First-principles data

potassium tin oxide K$_{2}$SnO$_{2}$ [P2$_{1}$2$_{1}$2$_{1}$, No. 19] by r²SCAN -> static dielectric constant 8.4
Zr$_{2}$Ti intermetallic [Cmcm, No. 63] by r²SCAN -> mean Zr Bader volume 23.3 Å3, mean Ti Bader volume 17.6 Å3
layered perovskite distrontium ruthenate, dilute solid solution of silicon by r²SCAN (remark: it replaces Ru; with a chemical potential of -0.86 eV for the replaced atom) -> impurity solution energy relative to its pure element -5.65 eV
La$_{2}$PN [P2/c, No. 13] by r²SCAN shifted to the HSE06 gap -> long-wavelength index of refraction 3.16, electronic part of the relative permittivity (ε$_{el}$) 10.0, refractive index at 589 nm 3.44, Δn(λ → ∞) 0.151, birefringence at 589 nm 0.585, absorption threshold for vertical transitions at α = 1 μm⁻¹ 0.90 eV
Pd3AuSn6 [R-3m] by r²SCAN -> L* value 86, CIELAB a* -4, CIELAB yellow-blue coordinate b* 0.00, CIE 1976 a,b chroma 4
silver palladium gallium fluoride Ag$_{2}$PdGaF$_{6}$ [P$\bar{1}$, No. 2] by r²SCAN -> largest sphere-integrated spin magnetic moment 0.80 Bohr magnetons
Mg2CdCuS4 [R3m] by PET-MAD-S 1.6 (machine-learned potential) -> softest optical mode frequency at q = 0 (negative if unstable) -59.25 cm-1
Sr$_{3}$HfFeRuO$_{9}$ [P3m1, No. 156] by r²SCAN (remark: doubtful) -> mean density of states in a window of roughly ±0.4 eV centred on E$_{F}$ 0.307 states/eV per atom, near-E$_{F}$ spin polarization -17.71 %, largest atomic spin magnetic moment 2.180 Bohr magnetons
ordered CuIn$_{0.5}$Al$_{0.5}$SSe [C2, No. 5] by HSE06 -> softest optical mode frequency at q = 0 (negative if unstable) 62.91 cm-1
ordered Cs$_{0.5}$Rb$_{0.5}$BaP [P$\bar{4}$m2, No. 115] by PET-OMat-S (machine-learned potential) (remark: without LO-TO splitting) -> highest Γ-point phonon frequency 188 cm-1
NbNi$_{5}$Zn$_{2}$ intermetallic [I4/mmm, No. 139] by r²SCAN -> hyperbolic window width 0.00 eV, ⟨ε$_{2}$^inter⟩ (800–2500 nm) 37
thortveitite-type indium germanate [C2/m, No. 12], inner-shell 3d5/2 electrons of In atoms by HSE06 -> core-level binding energy referenced to the VBM 439.26 eV
Gd0.75Ho0.25TaO4 [P2/c], random alloy by HSE06 (remark: 4f levels left out) -> computed energy band gap 5.67 eV
YScPt$_{4}$Al$_{2}$ intermetallic [P$\bar{6}$m2, No. 187] by r²SCAN -> computed fundamental gap including spin–orbit effects 0.00 eV
ordered ZnSnSb$_{1.5}$P$_{0.5}$ [C2, No. 5] by r²SCAN+rVV10 -> electron effective mass at 18° from the a axis 0.096 m₀, electron effective mass along [010] 0.12 m₀, electron effective mass m$_{e}$* at 18° from the (001) normal 0.16 m₀
V3Cr2Rh [P4/mmm] by r²SCAN -> average V Bader charge 0.66 e, average Cr Bader charge -0.37 e, average Rh Bader charge -1.23 e
tellurium (Te) [R$\bar{3}$, No. 148] by r²SCAN + spin-orbit coupling (remark: The undoped crystal's own electrons and holes change the coefficient by 10 μV/K or more up to 10¹⁸ per cm³ at 600 K and up to 10²⁰ at 900 K, and the second set's often at heavier doping and lower temperature too. Those values hang on the gap, and on giving electrons and holes the same relaxation time. r2SCAN usually makes a gap too narrow. HSE06 gives these bands a gap of 0.77 eV) -> intrinsic thermopower at 300 K -14 μV K⁻¹, intrinsic thermopower at 600 K 31 μV K⁻¹, intrinsic thermopower at 900 K 39 μV K⁻¹
Cs2UO4 [Pbam], (021) surface by r²SCAN+rVV10 -> surface energy γ 0.55 J/m²
SrPd$_{2}$Sn$_{2}$ intermetallic [I4/mmm, No. 139] by r²SCAN -> volume-normalised absorption cross-section of a small spherical particle in water over 400–700 nm 30 μm²/μm³, volume-normalised absorption cross-section of a small spherical particle in water over 700–1350 nm 7.4 μm²/μm³
wurtz-stannite Cu$_{2}$HgSiS$_{4}$, Dy$_\text{Hg}$ center, in the growth that favours it most by r²SCAN with HSE06 band edges (remark: further charges may be stable) -> defect formation energy at mid-gap 1.23 eV
K2PbTiTe4 [P2/m] by SevenNet-0 (machine-learned potential) -> softest optical mode frequency at q = 0 (negative if unstable) 24.82 cm-1
Ta4Ir5As5 [I-4] by HSE06 -> enthalpy of formation -0.66 eV/atom
cubic Y2O3 [Ia-3], Ca on Y's site next to Ca on Y's site by PBE0 -> E$_{bind}$ for Ca$_\text{Y}^{×}$ + Ca$_\text{Y}^{×}$ -> (Ca$_\text{Y}$-Ca$_\text{Y}$)$^{×}$ (isolated defects minus complex) 0.68 eV, E$_{bind}$ for Ca$_\text{Y}$′ + Ca$_\text{Y}$′ -> (Ca$_\text{Y}$-Ca$_\text{Y}$)′′ (isolated defects minus complex) -0.37 eV
Pd$_{2}$Au$_{5}$Ag intermetallic [Pbam, No. 55], neutral V$_\text{Au}$ center (site 2 of 3), 32-atom cell, from the pure elements by r²SCAN+rVV10 (remark: doubtful: it includes the strain energy of another functional's geometry) -> formation energy E$_{f}$ 1.30 eV
IrAl$_{3}$ intermetallic [Cmcm, No. 63] by HSE06 -> average volume per atom 15.0 A^3/atom
Bi$_{2}$Cu$_{2}$O$_{2}$TeS [P4mm, No. 99] by r²SCAN + spin-orbit coupling -> valence-band spin-splitting energy 0.00 meV, valence-band linear Rashba/Dresselhaus spin-splitting coefficient 0.12 eV Å, spin-orbit-induced spin splitting in the conduction band 0.00 meV, SOC-induced spin-splitting parameter α (conduction band) 0.09 eV Å
In2NpCl3F3 [Amm2] by r²SCAN -> magnetization 0.17 T
Magnéli phase Ti$_{7}$O$_{13}$ by HSE06 -> size of the largest magnetic moment inside any titanium atomic sphere 0.61 Bohr magnetons
ZnSeF [C2], at 300 K by r²SCAN -> κ-weighted median phonon group velocity for transport along the most conductive direction 1.6 km s⁻¹, median heat-carrier lifetime in the most thermally conductive direction 14 ps
Hf$_{4}$GaBi intermetallic [I422, No. 97] by r²SCAN -> ρλ along the worst axis 36.4 ×10⁻¹⁶ Ω m²
germanium disulfide (GeS$_{2}$) [P4$_{2}$/nmc, No. 137], +2% uniaxial strain along [001] by r²SCAN+D3(BJ) -> average volume per atom 22.6 A^3/atom [measured: unstrained GeS2 (I-42d): volume = 22.88 Å³/atom (diffraction)]
ThNi$_{2}$ (10$\bar{1}$1)/ruthenium diarsenide (010) junction by r²SCAN+rVV10 (remark: this method failed a lab check: work of separation) -> work of separation per unit area 2.38 J/m²